Simulation summary

We ran r2SCAN meta-GGA on fluorite-type PtGa2 and found that its bulk modulus K is 135 GPa. We ran r2SCAN meta-GGA on AgAu5Sb (P4/mmm) and found that its bulk modulus K is 112 GPa. When CaHoV2O6 (Pc) is calculated with r²SCAN+U, the bulk modulus K is 195 GPa. Measurements on CuMnO2 (C2/m) find a bulk modulus of 116 GPa (monoclinic distorted delafossite, powder, synchrotron XRD in diamond anvil cell). When crednerite CuMnO2 is calculated with vdW-DF2, Reuss's bound, as under hydrostatic pressure, the bulk modulus K is 76 GPa. We ran PET-OMat-S (machine-learned potential) on Sc2AsN (P4/mmm) and found that its bulk modulus K is 108 GPa. When InSnBi (I4_1md) is calculated with DFT (PBEsol), the bulk modulus K is 36 GPa. We ran MACE-MPA-0 (machine-learned potential) on Ba2BiAsO6 (Fm-3m) and found that its bulk modulus K is 127 GPa. We ran r²SCAN+rVV10 on PtTeCl2 (P-1) and found that its bulk modulus K is 28 GPa. When Hf4Fe3Ir (Pmmm) is calculated with r2SCAN meta-GGA, the bulk modulus K is 172 GPa. Experimentally, Th (Fm-3m) has a bulk modulus of 54.27 GPa (fcc). When fcc Th is calculated with r2SCAN meta-GGA, the bulk modulus K is 56 GPa. When Zr10Ga3Bi3 (P-62m) is calculated with r2SCAN meta-GGA, the bulk modulus K is 111 GPa. We ran r2SCAN meta-GGA on anti-ThCr2Si2-type La2BiO2 and found that its bulk modulus K is 64 GPa. When Cu2HgO4 (I4_1/a) is calculated with r2SCAN meta-GGA, the bulk modulus K is 142 GPa. We ran r2SCAN meta-GGA on Ti2TlC MAX phase and found that its bulk modulus K is 135 GPa. We ran PET-OMat-S (machine-learned potential) on In3GaS4Te2 (P1) and found that its bulk modulus K is 18 GPa. When AgC2SeSO6F6 (P1) is calculated with rVV10, the bulk modulus K is 14 GPa.